DFT results

Ba2AlTaO6 (R-3m) by HSE06 => calculated band gap 4.88 eV
Ba2F8Tc (C2/m, No. 12) by HSE06 => calculated band gap 4.30 eV
SnGeN2 (I-42d) by HSE06 (remark: doubtful) => calculated band gap 0.42 eV
Ag2AlBO4 (I-4), (100) surface, 9.6 Å film by HSE12s => calculated band gap 2.55 eV
C22H12N2O2S (P-1, No. 2) by HSE06 => calculated band gap 1.58 eV
Cd0.486Zn0.514Se (F-43m), random alloy by HSE06 => calculated band gap 1.92 eV
AgAlSeTe (I212121, No. 24) by HSE06 => calculated band gap 2.06 eV
SiC2F8 (C2) by HSE06 => calculated band gap 8.27 eV
gadox (P-3m1, No. 164), same cell size and shape as Er2O2S by PBEsol => calculated band gap 2.02 eV; vs expt.: unstrained Gd2O2S (P-3m1): optical gap = 4.6 eV (roughly, at an unstated temperature)
Ba3O9SrTa2 (P-3m1, No. 164) by HSE06 => calculated band gap 5.05 eV
Ga4HfSc3Ta4 (I4mm, No. 107), under uniaxial strain of -1.5% in the [100] direction by PBEsol => calculated band gap 0.00 eV
Co2ScSn (Fm-3m, No. 225), at p = 10 GPa by r²SCAN => calculated band gap 0.00 eV
C6H16O14 (P-1), -1.5% biaxial strain in the (001) plane by r2SCAN+D3(BJ) => calculated band gap 5.64 eV
gamma-GaSe (R3m), at 1.5 GPa by LDA => calculated band gap 0.70 eV; vs expt.: GaSe (R3m) at ambient pressure: band gap = 2.0 eV
CuIrRuTa (Pmmm, No. 47) by HSE06 => calculated band gap 0.00 eV
iridium diselenide (Pnma, No. 62) by HSE06+D3 => calculated band gap 0.83 eV; vs expt.: optical gap = 1.0 eV (orthorhombic, polycrystal, p-type, approximate value)
Ga4Mn (Im-3m, No. 229), (110) plane strained biaxially by +2% by MVS (remark: not the ground state) => calculated band gap 0.00 eV; vs expt.: unstrained Ga4Mn (Im-3m): band gap = 0 eV (a metal, no gap)
LaY2Pd9 (P4/mmm) by r²SCAN => calculated band gap 0.00 eV
As2BiHoO8 (I-4m2, No. 119) by HSE06 (remark: 4f levels left out) => calculated band gap 4.71 eV
ScCo2GaC (Cmcm) by HSE06 => calculated band gap 0.00 eV
Ca2SrZn6 (P6/mmm, No. 191) by r²SCAN => calculated band gap 0.00 eV
Ti2MnRu (Fm-3m) by r²SCAN => calculated band gap 0.00 eV
α-aluminum trifluoride (R-3c, No. 167) by HSE06 => calculated band gap 10.52 eV; vs expt.: band gap = 11.0 eV (approximate value)
BiSnTi4 (C2/m, No. 12) by r²SCAN => calculated band gap 0.00 eV
Be8Hg30PbSe40Tc (P1, No. 1) by HSE06 => calculated band gap 0.49 eV
Sc6Mg2CO (Fm-3m) by r²SCAN => calculated band gap 0.00 eV
Cl2Se2Th (C2/m, No. 12), two-dimensional (2D) nanosheet, 2 ML by MGGAC => calculated band gap 2.22 eV
trirutile zinc antimonate by HSE06 => calculated band gap 2.72 eV; vs expt.: optical gap = 3.38 eV (the weak onset of a forbidden direct transition, at an unstated temperature, from a Tauc plot, on a single crystal)
Cd2HgS2Se (Cmc21, No. 36) by HSE06 => calculated band gap 1.39 eV
Pt2SiGe3 (P3m1) by MS0 => calculated band gap 0.00 eV
S5Se2TeZn8 (C2, No. 5) by r²SCAN => calculated band gap 2.20 eV
PdPt5 (C2/m, No. 12), same cell size and shape as CoPt5 by PBEsol => calculated band gap 0.00 eV